Reported measurements

formula, source, cell volume V [Å³]
"Cs2MoC2S5O4 (Pna21, 56 atoms per cell, diffraction)", lab-measured, 1237
"HgH5C2PO3 (P21/c, Z = 4, 293 K, diffraction)", lab-measured, 506.9
"KIrO3 (KSbO3 type, Pn-3, Z = 12, X-ray diffraction)", lab-measured, 853.9
"CaCoSO (P63mc, 8 atoms per cell, 298 K, neutron powder diffraction)", lab-measured, 134.6
"FeSb2 (Pnnm, Z = 2, diffraction)", lab-measured, 121.9
"La3FeGaS7 (P63, Z = 2, 173 K, X-ray diffraction)", lab-measured, 540.4
"Cu3AsS4 (Pmn21, 16 atoms per cell, diffraction)", lab-measured, 295.3
"C4H5N (P21/c, Z = 4, 295 K, diffraction)", lab-measured, 373.9